Experimental results

Researchers measured ZrOs2 (P63/mmc, 12 atoms per cell, polycrystal, powder X-ray diffraction) and found that its unit cell volume is 200.2 Å³.
When LaTe3 (Cmcm, Z = 4, powder XRD) is measured, the unit cell volume is 509.1 Å³.
When Ca3TiBe2Si2As6O20 (P-3c1, Z = 2, diffraction) is measured, the unit cell volume is 914.6 Å³.
Researchers measured Na2BeB2O5 (C2/c, 40 atoms per cell, 293 K, diffraction) and found that its unit cell volume is 420.3 Å³.
When TiP3O9 (Cc, 156 atoms per cell, 298 K, diffraction) is measured, the unit cell volume is 1965 Å³.
When Sb4Te3 (R-3m, hexagonal axes, 42 atoms per cell, 293 K, diffraction) is measured, the unit cell volume is 1323 Å³.
Researchers measured Pb5(PO4)3Cl (apatite, P63/m, Z = 2) and found that its unit cell volume is 630.1 Å³.
When FeV2O4 (spinel, Fd-3m, Z = 8) is measured, the unit cell volume is 601 Å³.
When YCo2 (C15, Fd-3m, Z = 8) is measured, the unit cell volume is 376.4 Å³.
When HgO (trigonal, P3121, Z = 3) is measured, the unit cell volume is 96.19 Å³.
When Tl2LiGaF6 (12L elpasolite, Cs2NaCrF6 type, R-3m, hexagonal axes, Z = 6, metastable high-pressure form) is measured, the unit cell volume is 873.5 Å³.
When BaTiO3 (cubic perovskite, Pm-3m, 5 atoms per cell) is measured, the unit cell volume is 64.48 Å³.
Researchers measured Tb2O2S (hexagonal, P-3m1, Z = 1) and found that its unit cell volume is 83.95 Å³.
Researchers measured RhSb3 (Im-3, 32 atoms per cell) and found that its unit cell volume is 786.1 Å³.
When PrAl20Cr2 (Fd-3m, Z = 8, 298 K, diffraction) is measured, the unit cell volume is 3056 Å³.
When Pd2OCl2 (I41/amd, Z = 4) is measured, the unit cell volume is 393.4 Å³.